First-principles data

According to PET-MAD-S 1.6 (machine-learned potential), hexagonal Ca₂Cu₃Ge (P6₃/mmc) has a V/N of 17 A^3/atom. At the MACE-MPA-0 (machine-learned potential) level, Ti3Co13 (P-6m2) (at 8 GPa) shows a V/N of 11 A^3/atom. At the r2SCAN+rVV10 level, orthorhombic FrAuSe (Cmcm) shows a V/N of 37 A^3/atom. At the DFT-LDA level, gamma′-Fe₄N shows a V/N of 10 A^3/atom. When Fe4N (P-43m) is measured, the volume is 10.89 Å³/atom (diffraction). At the r2SCAN meta-GGA level, tetragonal LiMnPt₂ (P4/mmm) shows a V/N of 14 A^3/atom. According to r2SCANh, orthorhombic Ba₃ZnO₄ (Pnma) has a V/N of 18 A^3/atom. According to r2SCAN meta-GGA, Zr4PdAu (P4/mmm) has a V/N of 21 A^3/atom. According to r2SCAN+U, tetragonal NiAl₂O₄ (P4₁22) has a V/N of 9 A^3/atom. At the r2SCAN meta-GGA level, hexagonal TiTaGeC (P-6m2) shows a V/N of 14 A^3/atom. According to r2SCAN+rVV10, KInPaCl6 (P-31c) has a V/N of 34 A^3/atom. According to PET-OMAD-S (machine-learned potential), tetragonal Al₂GaP₂As (I4mm) (+1% (110) biaxial strain) has a V/N of 17 A^3/atom. At the GGA-PBEsol level, rhombohedral CoAg (R-3m) (at 4 gigapascals) shows a V/N of 13 A^3/atom. At the r2SCAN+rVV10 level, CsMgRuCl6 (P312) shows a V/N of 30 A^3/atom. According to r2SCAN+D4, rhombohedral Li₄AgCl₅ (R3m) ([1-100] axis strained uniaxially by +1%) has a V/N of 21 A^3/atom. According to r2SCAN meta-GGA, monoclinic CuRhSe₂ (P2₁/m) has a V/N of 21 A^3/atom. At the SevenNet-0 (machine-learned potential) level, monoclinic Ta₂NbRu₆Pt₃ (C2/m) (at 4 gigapascals) shows a V/N of 15 A^3/atom. According to GGA-PBEsol, tetragonal Hf₄MnFe₃ (P4/mmm) has a V/N of 15 A^3/atom. According to PET-OMat-S (machine-learned potential), rocksalt GaN (Fm-3m) (+3% (110) biaxial strain) has a V/N of 10 A^3/atom. In experiments on unstrained GaN (P63mc), the volume is 11.52 Å³/atom (diffraction). According to r2SCAN meta-GGA, Nb2MoO8 (Cm) has a V/N of 14 A^3/atom. At the r2SCAN0 level, half-Heusler TiPtGe (F-43m) shows a V/N of 17 A^3/atom. According to r2SCAN meta-GGA, WC-type RuB has a V/N of 10 A^3/atom. At the r2SCAN+rVV10 level, Ba2MgSb2 (Cmc21) shows a V/N of 38 A^3/atom. According to r2SCAN meta-GGA, monoclinic CoNi₂Ge₂ (P2₁/m) has a V/N of 13 A^3/atom. According to optPBE-vdW, AuAlZn (P4/nmm) (3 + 3 superlattice) has a V/N of 19 A^3/atom. According to HSE06 hybrid DFT, Cs2I4O11 (P1) has a V/N of 20 A^3/atom. Experiment gives Cs2I4O11 (P21/c) a volume of 19.29 Å³/atom (293 K, diffraction). At the r2SCAN+rVV10 level, triclinic C₂₄H₃₂N₆O₂S₄ (P-1) shows a V/N of 10 A^3/atom. According to TM, PdPt3Sn8 (Pm-3m) has a V/N of 22 A^3/atom. At the r2SCAN meta-GGA level, cubic LaPd₇O₁₂ (Im-3) shows a V/N of 11 A^3/atom. According to r2SCAN meta-GGA, tetragonal La₂MnRh₄As₃ (P-4m2) has a V/N of 18 A^3/atom. At the r2SCAN meta-GGA level, orthorhombic YRhAgAu (Pmmm) shows a V/N of 18 A^3/atom. At the r2SCAN meta-GGA level, monoclinic KGaMo₂O₈ (C2/c) shows a V/N of 16 A^3/atom. According to r2SCAN meta-GGA, Nb2TiO6 (C2/c) has a V/N of 11 A^3/atom.